Computed values

[PBEsol] L12 ScAl3, under an applied pressure of 10 GPa: lowest optical phonon at the zone centre (negative if imaginary) = 278.9 cm⁻¹, mean linear thermal expansion coefficient at 300 K = 8.334 10⁻⁶/K, mean Grüneisen parameter at 300 K = 1.402, heat capacity at constant pressure at 300 K = 87.28 J/(mol K), entropy at 298.15 K = 81.76 J/(mol K) [lab value: ScAl3 (Pm-3m) at ambient pressure: linear thermal expansion coefficient 16 10⁻⁶/K (polycrystal, 298 to 1173 K, push-rod dilatometry)]
[PBEsol] LuBi2O4Cl (P4/mmm): lowest optical phonon at the zone centre (negative if imaginary) = 57.38 cm⁻¹, mean linear thermal expansion coefficient at 300 K = 14.57 10⁻⁶/K, mean Grüneisen parameter at 300 K = 1.428, heat capacity at constant pressure at 300 K = 173.60 J/(mol K), entropy at 298.15 K = 219.92 J/(mol K)